Simulation summary

r2SCAN+rVV10 gives Si3N4 (10-10) (P31c) grown on La2Hf2O7 (110) (Fd-3m) a work of separation per unit area of 2.10 J/m², a shortest distance across the interface of 1.58 Å and an interfacial dipole energy of 0.55 eV.

PET-MAD-S 1.6 (machine-learned potential) predicts that Nb2 Pd1 (#69) (biaxially strained by -1% in the (100) plane) has a cell volume per atom of 16.8 Å³/atom.

r2SCAN predicts that As3 Rh6 Sc1 Si1 (#187) has a formation energy of -0.81 eV per atom.

r2SCAN gives TlCuHfS3 (P21/m) (temperature: 300) a lattice thermal conductivity along the c axis at 300 K (BTE, r2SCAN) of 1.01 W/(m·K).

Experimentally, NaNbO3 (Pbcm) has a smallest direct gap of 4.45 eV (295 K, spectroscopic ellipsometry). r2SCAN+rVV10 gives N-phase NaNbO3 a calculated direct gap Eg^dir of 3.32 eV.

HSE06 gives ordered Sr2Zn0.5Cd0.5Si2OS6 (#81) (under uniaxial strain of +2% in the [100] direction) a calculated minimum direct band gap of 4.439 eV, a hole eff. mass (directional harmonic avg.) of 1.412 m_0, a strain energy Es of 1.836 meV atom⁻¹ and a uniaxial stress σ (positive in tension) of 1.277 GPa.

r2SCAN gives the (10-11) facet of Cr2 O6 U1 (#162) a surface energy γ of 1.43 J/m².

r2SCAN predicts that Co2 In1 Zr2 (#65) has a formation energy of -0.32 eV per atom.

r2SCAN+rVV10 shifted to the HSE06 gap gives C18H14ClN3 (#2) an E_onset (direct absorption, α = 1/μm) of 2.96 eV, a calculated excess of the optical onset over the energy gap of 0.10 eV, an E_onset (direct absorption, α = 10/μm) of 3.36 eV, a 589 nm absorption coefficient due to k-conserving transitions of 0.00 per μm and a photovoltaic efficiency limit of a 0.5 μm film from direct optical transitions of 4.6 %.

r2SCAN gives Hf1 Mg2 Zr4 (#65) a n(Hf 5d) per atom summed over filled states of 3.0, a centroid of the occupied Hf 5d PDOS (EF = 0) of -1.50 eV, a n(Zr 4d) per atom summed over filled states of 3.2 and a centroid of the occupied Zr 4d PDOS (EF = 0) of -1.39 eV.

r2SCAN gives Al11 Mg1 (#191) a hyperbolic window width of 0.00 eV and an average interband dielectric loss factor ε″ over the 800–2500 nm band of 98.

PBEsol gives C2 Co1 Li1 O6 (#148) (remark: without LO-TO splitting) a highest optical phonon frequency at Γ of 1431 cm-1.

r2SCAN+rVV10 gives I-42d SiO2(100) on Fd-3m MgSc2S4(100) a shortest distance across the interface of 1.82 Å.

r2SCAN gives Bi1 Na2 Rb1 (#59) a bulk modulus B of 12 GPa.

r2SCAN predicts that Mn1 Ru3 V2 (#123) has a formation energy of -0.33 eV per atom.

r2SCAN predicts that B2 Ca2 Rh5 Si1 (#127) has an average atomic basin volume of calcium from Bader analysis of 10.9 Å^3, an average atomic basin volume of rhodium from Bader analysis of 16.8 Å^3, an average atomic basin volume of silicon from Bader analysis of 12.8 Å^3 and an average atomic basin volume of boron from Bader analysis of 7.8 Å^3.